Simulation summary

A B dopant on a C site in magnesium acetylide (MgC2) [I4/mmm] (1 out of 16) was studied in HSE06@PBE, where its calculated widest DOS gap near the Fermi level EF equals 1.253 eV, its calculated E_LUMO − E_HOMO equals 1.253 eV, its total spin moment per cell equals 1 Bohr magnetons and its largest atomic spin magnetic moment equals 0.127 Bohr magnetons.

Within LAK, GeSi7 [Amm2] is found to have a calculated widest DOS gap near the Fermi level EF of 1.107 eV and a calculated E_LUMO − E_HOMO of 1.107 eV.

Within PBE, a neutral H interstitial in zinc oxide (ZnO) [F-43m] (32-atom host supercell) is found to have a calculated widest DOS gap near the Fermi level EF of 0.620 eV and a calculated E_LUMO − E_HOMO of 0.000 eV. In the lab, undoped ZnO (zinc blende, F-43m) shows a band gap of 3.27 eV.

Within PBEsol0, Ba4Ti2PtO10 [Cmce] is found to have a calculated widest DOS gap near the Fermi level EF of 4.430 eV and a calculated E_LUMO − E_HOMO of 4.430 eV.

An Y dopant on a Sc site in NaScSe2O6 [Pnma] (1 out of 4) was studied in HSE06, where its calculated widest DOS gap near the Fermi level EF equals 5.386 eV and its calculated E_LUMO − E_HOMO equals 5.386 eV. Experimentally, undoped NaScSe2O6 (Pnma) has an optical gap of 5.5 eV (298 K, UV-vis diffuse reflectance).

Within PBE0, InAlN2 [R3m] is found to have a calculated widest DOS gap near the Fermi level EF of 2.664 eV and a calculated E_LUMO − E_HOMO of 2.664 eV. As measured, Al0.5In0.5N (alloy, wurtzite, P63mc) has an optical gap of 2.56 eV (film, sputtered on sapphire, degenerate n-type 10^20-10^21 cm-3, Burstein-Moss shifted).

A neutral H interstitial in GaAl2N3 [P2] (24-atom host supercell) was studied in PBEsol+D3(BJ), where its calculated widest DOS gap near the Fermi level EF equals 3.004 eV and its calculated E_LUMO − E_HOMO equals 0.000 eV. In experiments on GaAl2N3 (alloy, P63mc), the band gap is 4.87 eV (film, optical transmittance and reflectance).

Within PBE+D3, Al4GeSiS10 [Pmn2_1] is found to have a calculated widest DOS gap near the Fermi level EF of 1.894 eV and a calculated E_LUMO − E_HOMO of 1.894 eV.

Within HSE06@PBE, Si3Ge3N8 [Cc] is found to have a calculated widest DOS gap near the Fermi level EF of 4.999 eV and a calculated E_LUMO − E_HOMO of 4.999 eV.

Within LDA, a neutral native Mg interstitial in Mg3S2Se [I-4m2] (30-atom host supercell) is found to have a calculated widest DOS gap near the Fermi level EF of 2.105 eV and a calculated E_LUMO − E_HOMO of 0.675 eV.

Sn2SiGeO8 [Immm] was studied in PBEsol, where its calculated widest DOS gap near the Fermi level EF equals 1.469 eV and its calculated E_LUMO − E_HOMO equals 1.469 eV.

Within PBE, a N dopant on an O site (site 2 of 3) in GeSi3O8 [C2/m] (doped with 4.17% nitrogen) is found to have a calculated widest DOS gap near the Fermi level EF of 2.654 eV and a calculated E_LUMO − E_HOMO of 1.120 eV.